DFT results

## RuO2F2 in No. 64, element: O, hole: whole
r2SCAN, with a whole hole results
first inflection of the O K edge with a whole hole: 528.7 eV
first peak of the O K edge with a whole hole: 529.1 eV
cross-section at the first peak of the O K edge with a whole hole: 3.165 Mb
tallest peak of the O K edge with a whole hole: 529.1 eV

## Ti-Fe-Ir compound Ti2FeIr in No. 225
r2SCAN results
nearest neighbours (Ti–Fe): 2.64 Å
nearest neighbours (Ti–Ir): 2.64 Å

## Ba-Mg-In compound BaMg2In3 in No. 63
r2SCAN results
width of hyperbolic range: 0.00 eV
mean interband ε2 from 800 to 2500 nm: 38

## Na3WO4Cl in P4/nmm
B3LYP results
lattice constant a: 7.565 Å
lattice constant c: 5.389 Å
lab value: a = 7.518, c = 5.36 Å (293 K, diffraction)